The ionization potential of the osmium atom is 8.44 eV.

The element hydrogen has an ionization potential of 13.60 eV.

What is the ionization potential of tellurium? It is 9.01 eV.

In the gas phase, neptunium has an ionization potential of 6.27 eV as a free atom.

The measured ionization potential of francium is 4.07 eV.

In the gas phase, iridium has an ionization potential of 8.97 eV as a free atom.

Mercury's ionization potential is 10.44 eV.

The measured ionization potential of gallium is 6.00 eV.

Vanadium's ionization potential is 6.75 eV.

Niobium's ionization potential is 6.76 eV.